Calculated properties

Na8S3O [Pm-3m] by r2SCAN+rVV10 → mixing energy relative to Na2O and Na2S in the Fm-3m structure 51.49 meV/atom
chromium silicon telluride [R-3], 2D sheet, 3-layer slab by r2SCAN+rVV10 → cleaving energy 0.3 J/m2
RbCo2F6 [F-43m] by HSE06 hybrid DFT → enthalpy of formation -2.5 eV per atom
Pd3Na2S4 [Fmmm] by r2SCAN+rVV10 → ρ_calc 4.51 g/cm3, cohesive energy 3.77 eV per atom
MnCsSbSe3 [Cmc21] by r2SCAN+rVV10 → calculated band gap 0.9 eV
Sr2Li2As2Te [R-3m], gap: HSE06, wavelength: 589, thickness: 500 by an independent-particle absorption spectrum (PBE, shifted to HSE06's gap) (remark: on HSE06's gap) → absorption coefficient at 589 nm 5.34 per μm, photovoltaic efficiency limit for an absorber thickness of 500 nm 22.9 %
Zr5Sn3B [P63/mcm] by r2SCAN meta-GGA → ρ_calc 7.40 g/cm3, E_compound − E_competing phases -32 meV/atom, cohesive energy 5.68 eV per atom, D(E_F) 0.54 per eV per atom
tetragonal lead titanate [P4mm], P = 10 GPa by DFT (PBE) → average volume per atom 12 Å3/atom; vs lab value: PbTiO3 (P4mm) at ambient pressure: volume 12.66 Å³/atom (90 K, diffraction)
PdZn2Br6 [C2] by HSE06 hybrid DFT → calculated smallest valence-to-conduction band separation at the same k-point 2.61 eV
Zr3Ta2Ir3N [P63/mcm] by r2SCAN meta-GGA → enthalpy of formation -1.1 eV per atom
MoCoCu2 [P4mm] by DFT (PBE) → density of states within about 0.2 eV of the Fermi energy 0.732 states/eV per atom, Fermi velocity averaged over the Fermi surface 3.178 10⁵ m/s
Ti3AlC [Pm-3m], -1.5% biaxial strain in the (001) plane by PET-OMAD-S (machine-learned potential) → average volume per atom 14 Å3/atom
ZnOs2Mo [Fm-3m] by r2SCAN meta-GGA → enthalpy of formation 0.1 eV per atom
Sc4Fe2AlSi3 [P21/m] by r2SCAN meta-GGA → enthalpy of formation -0.6 eV per atom
TlAs [Fm-3m] by r2SCAN meta-GGA → net magnetic moment μ 0.0 μB/atom
AlCuLa2O5 [P-6m2] by DFT (PBE) → ρ_calc 5.23 g/cm3, E_compound − E_competing phases 129 meV/atom, cohesive energy 6.17 eV per atom